tetragonal Mg4Rh3Ag (No. 139) by r2SCAN meta-GGA → electrons per atom (filled shells, Rh 4d) 8.9, band centre from the Fermi level (filled shells, Rh 4d) -1.80 eV, electrons per atom (filled shells, Ag 4d) 9.9, band centre from the Fermi level (filled shells, Ag 4d) -5.44 eV
AgAlTe2 (I-42d), on the r2SCAN+rVV10 structure by LAK → calculated least direct gap 1.98 eV; vs experimental value: band gap 2.27 eV (300 K, room-temperature measurement quoted from Tell et al.)
CuAlTeS (Cc), Ho on Cu's site, in the growth that favours it most by r2SCAN with HSE06 band edges → formation energy with Fermi level at valence band top (charge +2) 0.70 eV, formation energy with Fermi level at valence band top (charge +1) 1.85 eV, formation energy with Fermi level at valence band top (charge 0) 3.29 eV, formation energy with Fermi level at valence band top (charge -1) 5.71 eV, formation energy with Fermi level at valence band top (charge -2) 7.88 eV, formation energy with Fermi level at valence band top (charge -3) 10.66 eV
epsilon-VO(PO4) (No. 9) by r2SCAN meta-GGA → elastic constant (C44) 24.3 GPa, elastic constant (C55) 62.5 GPa, elastic constant (C66) 68.5 GPa, elastic constant (C15) -57.6 GPa, elastic constant (C25) -4.0 GPa, elastic constant (C35) -38.1 GPa
tetragonal La2CuZnAl6 (No. 99) by r2SCAN meta-GGA → wavelength (dip in reflectance) 460 nm, reflectance (dip in reflectance) 57 %
triclinic Nb2TiSnS8 (No. 2), ε_[001] = -1.5%, uniaxial by rev-vdW-DF2 → density of states within about 0.4 eV of the Fermi level 0.436 states/eV per atom
trigonal IrPt5Ni3 (No. 157) by PET-OMat-S (machine-learned potential) → lowest optical phonon at the zone centre (negative if imaginary) 63.38 cm⁻¹
monoclinic Rb2AgHgCl6 (No. 14) by r2SCAN+rVV10 → energy above hull 28 meV/atom, cohesive energy 2.74 eV/atom, density 4.10 g/cm³, formation energy with spin-orbit coupling -1.390 eV/atom
monoclinic Co4ZnGa11 (No. 10) by DFT (PBEsol) → volume 15 Å³ per atom
monoclinic SrSeO3 (No. 11), O_i defect, in the growth limit that most favours this defect by r2SCAN with HSE06 band edges → formation energy with Fermi level in mid gap 2.05 eV
hexagonal Ti2NiPdGa2 (No. 187), at p = 12 GPa by HSE06 hybrid DFT → lowest optical phonon at the zone centre (negative if imaginary) 38.94 cm⁻¹
monoclinic Mn3OF5 (No. 12) by r2SCAN+U → bulk modulus 101 GPa